r²SCAN gives Yb3Mg3GaAl2 (space group #189) a K0 of 46 GPa. GFN1-xTB (tight binding) predicts that zincblende indium(III) phosphide (under uniaxial strain of +2.4% in the [111] direction) has a volume per atom of 26.9 Å^3/atom. When unstrained InP (F-43m) is measured, the volume is 25.27 Å³/atom (diffraction). GW (G0W0@PBE) predicts that CdZnF4 (space group Cmmm) (-3% uniaxial strain along [100], other dimensions held) has a calculated bandgap energy of 6.15 eV. r²SCAN predicts that NaNi4Sb2 (space group R-3m) has a magnetic moment per atom of 0.00 μB/atom. r²SCAN predicts that TaPtIn (space group F-43m) has an electronic dielectric constant of 19.55, a frequency of the lowest Γ-point optical mode of 151 cm^-1 and a maximum vibrational wavenumber of 202 cm^-1. GW (G0W0@LDA) gives cubic potassium antimonide (space group #225) a calculated direct band gap of 1.247 eV. When it is measured, the band gap is 1.4 eV (cubic, p-type photocathode). revPBE predicts that a (001)-oriented MnP-type iridium monosilicide surface (space group #62) (9.5 Å thick film) (remark: doubtful: it includes the strain energy of another functional's geometry) has a surface formation energy of 2.14 J/m2. r2SCAN+U predicts that potassium hexachlorotungstate(IV) (space group #12) has a mass per unit volume of 3.20 g/cc and a signed distance to the hull of all other phases (positive above) of -72 meV per atom. HSE06 gives BiTeCl (space group P21/m) a calculated bandgap energy of 1.47 eV. In the lab, BiTeCl (polar hexagonal layered, P63mc) shows a band gap of 0.7 eV (optical spectroscopy). r²SCAN gives copper monoselenide (space group #129) a volume per atom of 19.6 Å^3/atom. In experiments on CuSe (P63/mmc), the volume is 19.31 Å³/atom (diffraction). PBEsol predicts that LuSnGe (space group #63) has a phonon-limited resistivity along the most conductive direction at 300 K of 10.69 μΩ cm, a ratio of the resistivity along the least conductive direction to that along the most conductive of 2.52, a ρph(77 K) from Ziman's resistivity formula of 2.89 μΩ cm, a phonon-limited TCR at 300 K of 0.35 % per K, a τ_Drude(300 K) of 10.1 fs and a DFT-PBEsol intraband plasma frequency of 5.60 eV. HSE06@PBE predicts that a (100)-oriented ordered Ge0.5Si0.5O2 surface (space group #31) (8.4 Å thick film) has a calculated bandgap energy of 2.91 eV.